Computed values

crystal, symmetry, case, functional, remark, result, expt.
orthopyroxene-type CoSiO3, -, -, r²SCAN+U, -, volume 10.6 Å³ per atom, volume 10.62 Å³/atom (diffraction)
Y2PSe, R-3m, -, r²SCAN, -, width of hyperbolic range 0.14 eV; mean interband ε2 from 800 to 2500 nm 3.6, -
HfZr2Ni3, P4/mmm, -, r²SCAN, -, volume 16.1 Å³ per atom, -
RhPdIn2, P4/mmm, -, r²SCAN, -, field gradient Vzz (In) -1.60 ×10²¹ V/m²; field gradient's asymmetry (In) 0.00; quadrupole coupling size (In) 29.9 MHz; highest NQR line (In) 4.98 MHz, -
G-phase Hf6Co16Ge7, -, -, r²SCAN, -, field gradient Vzz (Hf) 7.17 ×10²¹ V/m²; field gradient's asymmetry (Hf) 0.00; quadrupole coupling size (Hf) 584 MHz; highest NQR line (Hf) 125 MHz, -
β-Al0.75Ga1.25O3/β-Al0.75In0.25GaO3 on β-AlGaO3(−201), -, -, a dielectric-dependent hybrid+SOC, this method failed a lab check: barrier for holes, hole barrier from the first layer into the second -0.232 eV, -
Y8InSn5, I-4, -, r²SCAN, -, states at the Fermi level per eV per atom of its element (Y 4d) 0.54; states at the Fermi level per eV per atom of its element (In 5s) 0.014; states at the Fermi level per eV per atom of its element (In 5p) 1.39; states at the Fermi level per eV per atom of its element (Sn 5s) 0.012; states at the Fermi level per eV per atom of its element (Sn 5p) 0.28, -
NbMnAs, P-62m, -, LDA, not the ground state; doubtful: it relaxed to a cell whose proportions differ from the given one's by over 8%, volume 13.6 Å³ per atom, -
LaMnNP, P4/nmm, "(001) biaxial strain, ε∥ = +3%, ε⊥ = 0", r²SCAN, doubtful, "orbital moment of the most magnetic element 0.010 μB; energy relative to the unstrained cell 29.47 meV/atom; mean in-plane stress, positive in tension 9.697 GPa", -
HfNiP, P-6m2, -, r²SCAN-L, -, volume 14.4 Å³ per atom, -
La2MoN3, Immm, -, r²SCAN, -, shear modulus 80 GPa; Young's modulus 205 GPa, -
RhCo2Al3, P4/mmm, -, PBEsol, -, formation energy -0.76 eV per atom, -
Sc2NiB6, Pbam, -, r²SCAN, -, unscreened plasma energy of free electrons 2.75 eV; least unscreened plasma energy over polarisations 2.03 eV; lowest plasmon 20.36 eV; sunlight absorbed by an opaque piece 50 %; daylight through a 10 nm film 31 %; width of hyperbolic range 0.00 eV, -
Sr6Bi3P, P21/c, -, r²SCAN+rVV10, -, electron mass (along c) 0.14 m_e; electron mass (along b) 0.14 m_e; electron mass (normal to the bc plane) 0.16 m_e, -
Ba3Sr2Ag2, C2/m, -, r²SCAN, -, "electrons per atom (filled shells, Ba 5p) 6.0; band centre from the Fermi level (filled shells, Ba 5p) -14.57 eV; electrons per atom (filled shells, Ag 4d) 9.9; band centre from the Fermi level (filled shells, Ag 4d) -4.96 eV", -
MgCd2ZnO4, Imma, conduction-band electrons, r²SCAN+SOC, "The undoped crystal's own electrons and holes change the coefficient by 10 μV/K or more up to 10¹⁸ per cm³ at 900 K, and the second set's often at heavier doping and lower temperature too. Those values hang on the gap, and on giving electrons and holes the same relaxation time. r2SCAN usually makes a gap too narrow. HSE06 gives these bands a gap of 1.92 eV", Seebeck coefficient at 300 K (doping 1e+18 per cm³) -292 μV/K; Seebeck coefficient at 300 K (doping 1e+19 per cm³) -120 μV/K; Seebeck coefficient at 300 K (doping 1e+20 per cm³) -31 μV/K, -